According to r2SCAN meta-GGA, monoclinic Ca2ScNbO6 (calcium scandium niobium oxide) [C2/m, No. 12] has a shear modulus of 92.0 GPa, a Young's modulus of 233 GPa, a Poisson ratio of 0.27, a density of 4.23 g/cm³, a hydrostatic bulk modulus of 167 GPa and a universal anisotropy index of 0.10.

According to r2SCAN+DMFT at 600 K with a fixed double counting, half-Heusler NiMgSb [F-43m, No. 216] has a magnetic ions' share of the states at the poorer edge of the gap by DMFT, taken as 0 if there is no gap or a wide band sets it of 0.00 %.

According to LAK, Ru2ZrN [Cmmm] has a density of states within about 0.2 eV of the Fermi level of 0.627 states/eV per atom.

According to r2SCAN+rVV10, tetragonal BaNb4O6(001) on top of fcc Au(100) has a work of separation of 1.42 J/m², a shortest distance across of 3.56 Å and a contact potential of -4.22 eV.

At the HSE06 with spin–orbit coupling level, hole-type charge carriers in L12 Pt3Ti shows a Seebeck coefficient at 300 K (doping 1e+18 per cm³) of -21 μV/K, a Seebeck coefficient at 300 K (doping 1e+19 per cm³) of -21 μV/K, a Seebeck coefficient at 300 K (doping 1e+20 per cm³) of -21 μV/K and a Seebeck coefficient at 300 K (doping 1e+21 per cm³) of 7 μV/K.

At the r2SCAN with HSE06 band edges level, a cerium atom occupying a barium lattice site (CeBa) in B8 BaO (remark: further charges may be stable) shows a transition level above valence band (+2/+1) of 2.50 eV and a transition level below conduction band (+2/+1) of 1.30 eV.

According to r2SCAN+rVV10, the (001) facet of monoclinic Ag4Bi7As8 (silver bismuth arsenide) [P2_1/m, No. 11] has a surface energy of 0.6 J/m2.

According to PBEsol+U, monoclinic TiNbO4 (titanium niobium oxide) [P2_1/c, No. 14] (remark: has imaginary modes; without LO-TO splitting) has a highest zone-center phonon of 822 cm-1.

According to r2SCAN meta-GGA, the (0001) facet of hexagonal ZrMn6Sn6 intermetallic [P6/mmm, No. 191] (terminated by a half layer of Sn, with Sn beneath) has a moment within spheres of topmost atoms (Mn) of 3.87 μB.

According to MGGAC, orthorhombic LiMgCu12Al2 intermetallic [Imm2, No. 44] has a density of states within about 0.4 eV of the Fermi level of 0.253 states/eV per atom.

According to HSE06 hybrid DFT, Ba3SnO [Imma] has a theoretical band gap with spin-orbit coupling of 0.00 eV.

According to r2SCAN+U, a neutral vacant lanthanum site (VLa) in A-site-ordered perovskite Co2LaBaO6 [P4/mmm, No. 123] (La-rich limit) has a formation energy of 12.9 eV.

At the r2SCAN meta-GGA level, rhombohedral Ti4Co3Pd intermetallic [R-3m, No. 166] (remark: metallic, and in good metals electrons carry most of the heat) shows a bulk over shear modulus of 2.51, a longitudinal sound speed of 5.85 km/s, a transverse sound speed of 2.98 km/s, a mean sound speed of 3.34 km/s, a Debye temperature of 413 K and a minimum lattice thermal conductivity of 1.1 W/(m K).

According to r2SCAN+U+rVV10, monoclinic KTl2NiBr6 (potassium thallium nickel bromide) [P2_1/c, No. 14] has a sizes of spin moments (with spin-orbit coupling, Ni) of 1.63 μB.

At the r2SCAN+rVV10 level, orthorhombic La3PtBi intermetallic [Cmcm, No. 63] shows a magnetisation of 0.047 T and a spin polarisation at Fermi level of 12 %.

According to r2SCAN meta-GGA, rhombohedral Ag6RhF12 (silver rhodium fluoride) [R-3, No. 148] has an electrons per atom (filled shells, Ag 4d) of 9.6, a band centre from the Fermi level (filled shells, Ag 4d) of -1.86 eV, an electrons per atom (filled shells, Rh 4d) of 6.9, a band centre from the Fermi level (filled shells, Rh 4d) of -2.61 eV, an electrons per atom (filled shells, F 2p) of 5.6 and a band centre from the Fermi level (filled shells, F 2p) of -4.36 eV.

At the r2SCAN meta-GGA level, monoclinic ZrTa5C5 (zirconium tantalum carbide) [C2/m, No. 12] shows a shear modulus of 179 GPa, a Young's modulus of 445 GPa, a Poisson ratio of 0.24, a density of 13 g/cm³, a hydrostatic bulk modulus of 286 GPa and a universal anisotropy index of 0.21.

At the r2SCAN shifted to the HSE06 gap with spin–orbit coupling level, tetragonal Cs4TlBr5 (cesium thallium bromide) [I4, No. 79] shows a refractive index at long wavelengths of 1.72, an electronic permittivity of 2.97, a refractive index at 589 nm of 1.77, a birefringence at long wavelengths of 0.000, a birefringence at 589 nm of 0.003 and a Abbe number of 24.

According to r2SCAN meta-GGA, rhombohedral Ba2TiNbS6 (barium titanium niobium sulfide) [R-3m, No. 166] has a field gradient Vzz (Ti) of -3.49 ×10²¹ V/m², a field gradient's asymmetry (Ti) of 0.00, a quadrupole coupling size (Ti) of 20.8 MHz and a highest NQR line (Ti) of 4.47 MHz.

At the DFT (PBEsol) level, the (100) facet of tetragonal ScSr2O3Cl [P4/nmm, No. 129] (10.2 Å thin film) shows a surface electron affinity of 1.6 eV.

According to r2SCAN+rVV10, orthorhombic PuTeO5 [Pbcm, No. 57] has a field gradient Vzz (Te) of -46.8 ×10²¹ V/m² and a field gradient's asymmetry (Te) of 0.26.

According to PET-OMat-S (machine-learned potential), trigonal AgAlS2 (silver aluminum sulfide) [P3m1, No. 156] (+1.5% [1-100]/[0001] shear strain) has an energy relative to the unstrained cell of 0.212 meV/atom and a shear stress of 0.256 GPa.

According to SOGGA, the (010) facet of orthorhombic ordered Cd0.75Zn0.25Te [Pmc2_1, No. 26] (15.6 Å thin film) has a surface electron affinity of 4.0 eV.

According to r2SCAN+rVV10, C16H38N4O4 [P-1] has an energy above hull of 55 meV/atom, a cohesive energy of 4.26 eV/atom and a density of 1.26 g/cm³.

At the HSE06 with spin–orbit coupling level, the In0.5625Ga0.4375As0.75P0.25/InP heterojunction on InP(110) shows an electron barrier from the first layer into the second of 0.244 eV, a hole barrier from the first layer into the second of 0.368 eV, a theoretical first layer's gap of 0.772 eV and a theoretical second layer's gap of 1.384 eV.

In the lab, CrF3 (R-3c) shows an ordered moment of 3 μB (for Cr, 4.2 K). At the HSE06 hybrid DFT level, CrF3 [Fd-3m] shows a sizes of the largest moments within atomic spheres (Cr) of 2.43 μB.

Experimentally, SnP2S6 (R3) has a band gap of 2.3 eV (layered rhombohedral R3, single crystal, UV-Vis-NIR transmission). At the G0W0 with the Bethe-Salpeter equation (from r2SCAN) level, rhombohedral SnP2S6 [R3, No. 146] (remark: estimated for the indirect exciton, with the direct one at 2.43 eV) shows a theoretical optical gap by G0W0 and the Bethe-Salpeter equation of 2.14 eV.

At the GW (G0W0 from HSE06) level, orthorhombic Sc2AlN3 (scandium aluminum nitride) [Immm, No. 71] (at a pressure of 2.5 GPa) shows a theoretical band gap of 1.8 eV.

According to r2SCAN meta-GGA, tetragonal LiBaO (lithium barium oxide) [P4/nmm, No. 129] has a width of the clear window above the lowest plasmon of 0.49 eV, a width of the hyperbolic range of photon energy of 0.23 eV, a chroma C* of 23, a lightness L* of 40, a redness a* of 5 and a yellowness b* of -22.

At the r2SCAN meta-GGA level, monoclinic PdAg2Au8 intermetallic [C2/m, No. 12] shows an elastic constant (C11) of 193 GPa, an elastic constant (C12) of 135 GPa, an elastic constant (C13) of 116 GPa, an elastic constant (C22) of 169 GPa, an elastic constant (C23) of 136 GPa and an elastic constant (C33) of 187 GPa.

At the r2SCAN meta-GGA level, trigonal Mo2Ge (molybdenum germanide) [P-31m, No. 162] (remark: doubtful: it relaxed to a cell whose proportions differ from the given one's by over 8%) shows a lowest optical phonon at the zone centre (negative if imaginary) of 36.48 cm⁻¹.

According to r2SCAN meta-GGA, rhombohedral Y3Mg2Cu7 intermetallic [R-3m, No. 166] has a field gradient Vzz (Mg) of -0.62 ×10²¹ V/m², a field gradient's asymmetry (Mg) of 0.00, a quadrupole coupling size (Mg) of 2.96 MHz and a highest NQR line (Mg) of 0.889 MHz.